Computed values

According to r2SCAN, ZrAl3-type Pd₃Tl [I4/mmm] has an ε_2 at 3 eV excluding the intraband (Drude) term of 10 and an ε_2 at 5 eV excluding the intraband (Drude) term of 6.1.

At the GAM level, Sc₂AlN₃ [I4/mmm] shows a lowest ω_opt(Γ) (< 0 if imaginary) of -78.16 1/cm.

At the r2SCAN+U+rVV10 level, Cs2TlCrCl6 [Fm-3m] shows a n(Cs 5p) per atom summed over filled states of 6.0, a Cs 5p-band center vs. VBM (occupied states) of -6.76 eV, a n(Tl 6s) per atom summed over filled states of 1.9, a Tl 6s-band center vs. VBM (occupied states) of -2.91 eV, a n(Tl 6p) per atom summed over filled states of 0.9 and a n(Cr 3d) per atom summed over filled states of 4.5.

At the PET-OMat-S+D3(BJ) (machine-learned potential) level, U₃Sb₄ [I4̄3d] (+1.6% biaxial strain in the (111) plane) shows an E(ε) − E(0) of 4.804 meV/atom and a mean biaxial stress (tension positive) of 1.841 GPa.

At the PBEsol level, MnNi2 [P21/m] (+1.5% uniaxial strain along [100]) shows an electronic density of states near the Fermi level (within about 0.4 eV) of 1.280 states/eV per atom, a maximum atom-resolved spin moment of 2.780 μB, an E(ε) − E(0) of 1.587 meV/atom and a tension-positive uniaxial stress of 3.216 GPa.

According to MACE-MPA-0 (machine-learned potential), Fe₃Ir [Immm] has a shear modulus (VRH average) of 86.97 GPa, an aggregate Young's modulus Y (VRH) of 227.6 GPa, a Poisson's ratio (Voigt–Reuss–Hill average) of 0.308, a polycrystalline P-wave velocity of 5.189 km s⁻¹, a polycrystalline transverse sound velocity of 2.732 km s⁻¹ and an elastic-constant Debye temperature T_D of 388.6 K.

At the r2SCAN level, SrCaPd2Al4Si2 [C2] (+1.2% biaxial strain in the (100) plane) shows a V/N of 19.3 Å³/atom.

According to BEEF-vdW, Ni [Im-3m] has an electronic density of states near the Fermi level (within about 0.2 eV) of 1.680 states/eV per atom, a Fermi velocity averaged over the Fermi surface of 2.616 10⁵ m/s, a spin polarization ratio near the Fermi energy of -70.12 % and a maximum atom-resolved spin moment of 0.556 μB. When Ni (Fm-3m) is measured, the ordered moment is 0.62 μB (for Ni, neutron scattering).

At the r2SCAN level, Tb3Cu3Sb4 [I-43d] shows a C11 of 159 GPa, a C12 of 46.0 GPa and a C44 of 55.6 GPa.

According to r2SCAN, the (1 1 0) RuGe₂ surface [C2/m] has an E_vac − E_F of 4.69 eV.

At the r2SCAN+rVV10 shifted to the HSE06 gap level, RbMgInCl6 [P312] shows a long-wavelength refractive index of 1.66, an ε_∞ of 2.74, a refractive index n (λ = 589 nm) of 1.68, a Δn (long-wavelength limit) of 0.012, a refractive-index anisotropy at 589 nm of 0.014 and a V_d of 41.

According to r2SCAN, SrAlB₃O₇ [Cmme] (at 600 K) has a cutoff frequency for 50% of the phonon heat transport of 119 1/cm and a cutoff frequency for 90% of the phonon heat transport of 578 1/cm.

According to PBEsol, Ti₃Mo₃Si₄ [Amm2] (remark: without LO-TO splitting) has a highest-frequency Γ mode without LO–TO splitting of 477 1/cm.

At the HSE06 with spin–orbit coupling level, holes in SrScSi4N7 [P63mc] shows a Seebeck coefficient at 900 K and a carrier concentration of 1e+18 cm⁻³ of 779 μV/K, a Seebeck coefficient at 900 K and a carrier concentration of 1e+19 cm⁻³ of 581 μV/K, a Seebeck coefficient at 900 K and a carrier concentration of 1e+20 cm⁻³ of 382 μV/K and a Seebeck coefficient at 900 K and a carrier concentration of 1e+21 cm⁻³ of 183 μV/K.

According to r2SCAN+rVV10, FrNa2AsS4 [I-42m] has a computed E_gap of 2.38 eV.

According to r2SCAN+U, AgCuF4 [I4/mcm] has a ρ × λ (worst axis) of 38.2 ×10⁻¹⁶ Ω m² and a spin polarisation of the current of 100 %.

At the r2SCAN level, CaLa₂Se₄ [I4̄2d] shows an ordinary refractive index of 2.760 and a refractive index n_c (E ∥ c) of 2.777.

According to r2SCAN, Fe₄CuZn₄ [I4/mmm] has a computed E_gap of 0.00 eV.

According to r2SCAN+D4, SbTe₂ [C2/m] has a V/N of 35.9 Å³/atom.

At the HSE06 with spin–orbit coupling level, mobile holes (h⁺) in SrHfGeO₅ [C2/c] shows a Seebeck coefficient at 900 K and a carrier concentration of 1e+18 cm⁻³ of 780 μV/K, a Seebeck coefficient at 900 K and a carrier concentration of 1e+19 cm⁻³ of 581 μV/K, a Seebeck coefficient at 900 K and a carrier concentration of 1e+20 cm⁻³ of 383 μV/K and a Seebeck coefficient at 900 K and a carrier concentration of 1e+21 cm⁻³ of 186 μV/K.

At the r2SCAN level, Cu₃Au₈ [C2/m] shows an ε_2 at 3 eV excluding the intraband (Drude) term of 6.9 and an ε_2 at 5 eV excluding the intraband (Drude) term of 4.8.

According to r2SCAN+rVV10 with HSE06 band edges, InNbO₄ (110) (P2/c) with a LaMg (100) (Pm3̄m) overlayer (remark: this method failed a lab check: a barrier's change between two metals on one substrate) has an n-type SBH of 0.38 eV and a p-type SBH of 4.49 eV.

At the HSE06 level, ordered AlP₀.₁₂₅As₀.₆₂₅Sb₀.₂₅ [R3m] (-1% biaxial strain in the (11-20) plane) shows a computed E_gap of 0.99 eV.

At the PBEsol level, RbYIn2F6 [R3] (at 3 GPa) shows a V/N of 18.1 Å³/atom.

According to r2SCAN, Er₂Fe₃Si₅ [P4/mnc] has a n(Er 5d) per atom summed over filled states of 2.5, an occupied Er 5d band center relative to the Fermi level of -3.20 eV, a n(Fe 3d) per atom summed over filled states of 7.1, an occupied Fe 3d band center relative to the Fermi level of -1.89 eV, a n(Si 3p) per atom summed over filled states of 2.8 and an occupied Si 3p band center relative to the Fermi level of -4.07 eV.

According to HSE06, Ba₂BiCuO₆ [I4/mmm] has a computed smallest direct band-gap energy E_g,dir of 1.52 eV, a computed electronic band gap E_g with SOC included of 0.88 eV and a computed min. direct gap (incl. SOC) of 1.54 eV.

At the r2SCAN level, Ba2CuIrO6 [I4/m] shows a ratio of bulk to shear moduli (K/G) of 2.28, a longitudinal acoustic velocity of 4.99 km s⁻¹, a transverse acoustic velocity of 2.62 km s⁻¹, an average sound velocity of 2.93 km s⁻¹, a θ_Debye of 368 K and a κ_min of 1.0 W m⁻¹ K⁻¹.

According to PBEsol, Mg₃ZrIr₄ [Im3̄m] has an electron-phonon resistivity at 300 K of 4.2 μΩ-cm.

At the r2SCAN+rVV10 with HSE06 band edges level, Fm-3m Pt(111) on Fd-3m C(111), fit 4 (remark: this method failed a lab check: a barrier's change between two metals on one substrate) shows an n-type SBH of 4.20 eV and a p-type SBH of 1.10 eV. As measured, Pt on C (diamond) has a Schottky barrier for holes of 2 eV (film, oxidised surface, boron-doped CVD layer).

According to r2SCAN, MgIn₂Ga₂ [P4/mbm] has a Ga–Ga nearest-neighbor distance of 2.57 angstrom, a shortest In–Ga bond length of 2.88 angstrom and a shortest Mg–Ga bond length of 2.89 angstrom.

According to PBEsol, Al3NiPt4 [I4/mmm] has a polycrystalline transverse sound velocity of 2.484 km s⁻¹ and an elastic-constant Debye temperature T_D of 345.9 K.

At the r2SCAN with spin–orbit coupling level, mobile holes (h⁺) in BiPdSbO₆ [P3̄1c] (remark: The undoped crystal's own electrons and holes change the coefficient by 10 μV/K or more up to 10¹⁸ per cm³ at 900 K, and the second set's often at heavier doping and lower temperature too. Those values hang on the gap, and on giving electrons and holes the same relaxation time. r2SCAN usually makes a gap too narrow. HSE06 gives these bands a gap of 2.10 eV) shows a Seebeck coefficient at 600 K and a carrier concentration of 1e+18 cm⁻³ of 753 μV/K, a Seebeck coefficient at 600 K and a carrier concentration of 1e+19 cm⁻³ of 554 μV/K, a Seebeck coefficient at 600 K and a carrier concentration of 1e+20 cm⁻³ of 356 μV/K and a Seebeck coefficient at 600 K and a carrier concentration of 1e+21 cm⁻³ of 156 μV/K.